Computed values

AuCu5Li6As2OCl2 in P4/mmm
functional: r²SCAN
average volume per atom: 14.2 Å3/atom

Sr4AsI5 in C2/m
functional: r²SCAN+rVV10
average volume per atom: 41.1 Å3/atom

V2Cs3Cl9 in P6_3/mmc
functional: r²SCAN+U+rVV10
average volume per atom: 28.4 Å3/atom

C9H9ClN2O2 in P-1
functional: r²SCAN+rVV10
average volume per atom: 9.5 Å3/atom
lab value: volume 10.20 Å³/atom (298 K, diffraction)

FeGa2F9 in P-3m1
functional: r²SCAN+U
average volume per atom: 13.7 Å3/atom

GaNb6C4 in P6_3/mmc
functional: r²SCAN
average volume per atom: 13.2 Å3/atom

SnCuPd2 in I4/mmm, -1.5% biaxial strain in the (010) plane
functional: GGA-PBEsol
average volume per atom: 14.9 Å3/atom

Ga5Ir6Mn in Immm
functional: r²SCAN
average volume per atom: 13.8 Å3/atom